DFT results

Sr (No. 225) | PBE+D3 | modulus of elasticity in shear (isotropic): 7.15 GPa | E_iso: 18.0 GPa | isotropic transverse contraction ratio: 0.260 | elastic modulus C11: 15.2 GPa | elastic modulus C12: 11.2 GPa | elastic modulus C13: 11.2 GPa [measured: shear modulus = 6.03 GPa (α (A1), 298 K), Young's modulus = 15.69 GPa (fcc), Poisson's ratio = 0.28 (fcc, polycrystal), C11 = 17 GPa (from measured phonon spectra), C12 = 12.04 GPa (from measured phonon spectra)]
α-B₆O | HSE | modulus of elasticity in shear (isotropic): 222 GPa | E_iso: 510 GPa | isotropic transverse contraction ratio: 0.148 | elastic modulus C11: 626 GPa | elastic modulus C12: 132 GPa | elastic modulus C13: 50.1 GPa [measured: shear modulus = 203 GPa (ceramic, 298 K, with <1% boron, extrapolated to zero porosity), Young's modulus = 459 GPa (ceramic, 298 K, with <1% B2O3, extrapolated to zero porosity)]